Compound & Space group & Theory & Remark & Bulk modulus B$_{0}$ [GPa] & experiment \\
\hline
Ge(SO$_{4}$)$_{2}$ & No. 146 & r²SCAN & - & 66 & - \\
LuNiC$_{2}$ & No. 38 & r²SCAN & - & 178 & - \\
La$_{2}$Hf$_{2}$O$_{7}$ & No. 36 & r²SCAN & - & 116 & - \\
ordered Hf$_{0.5}$Zr$_{0.5}$RhSb & No. 115 & r²SCAN & - & 151 & - \\
NdPd4As2 & P42/mnm & r²SCAN & - & 141 & - \\
C$_{8}$H$_{34}$Al$_{2}$N$_{6}$O$_{16}$P$_{4}$ & No. 2 & r²SCAN+rVV10 & - & 36 & - \\
CsCuMgF$_{6}$ & No. 8 & r²SCAN+U & - & 60 & - \\
BaNiSn$_{2}$ & No. 63 & SevenNet-l3i5 (machine-learned potential) & - & 48 & - \\
Mg$_{35}$Mn$_{4}$GeO$_{40}$ & No. 8 & r²SCAN+U & - & 163 & - \\
Li$_{2}$ZrF$_{6}$ & No. 14 & r²SCAN & - & 66 & - \\
Cu$_{8}$O$_{7}$ & No. 8 & r²SCAN & - & 127 & - \\
Cs2Y2ZrSe6 & C2/m & r²SCAN+rVV10 & - & 34 & - \\
BaZnAs2O7 & P21/c & r²SCAN & - & 59 & - \\
Sc2IrIn & P4/mmm & r²SCAN & - & 100 & - \\
Ca2N2S & C2/c & SevenNet-0 (machine-learned potential) & doubtful & 71 & - \\
BaCu$_{2}$Te$_{2}$ & No. 62 & r²SCAN+rVV10 & - & 55 & - \\
FeN & F-43m & r²SCAN+rVV10 & - & 171 & FeN (P63/mmc): bulk modulus 185 GPa (single crystal, single-crystal synchrotron XRD in a diamond anvil cell) \\
YAlSe$_{3}$ & No. 6 & r²SCAN+rVV10 & - & 33 & - \\
ordered Hf$_{0.25}$Zr$_{0.75}$Sb & No. 146 & r²SCAN & - & 112 & - \\
Rb$_{2}$SnF$_{4}$ & No. 62 & r²SCAN & - & 19 & - \\
PbIn$_{2}$SnO$_{6}$ & No. 148 & PBEsol & - & 96 & - \\
W$_{2}$NbMo$_{5}$ & No. 12 & HSE06 & - & 286 & - \\
TaMnRuRh & No. 216 & r²SCAN & - & 232 & - \\
CuIn$_{3}$Se$_{5}$ & No. 20 & r²SCAN & - & 37 & - \\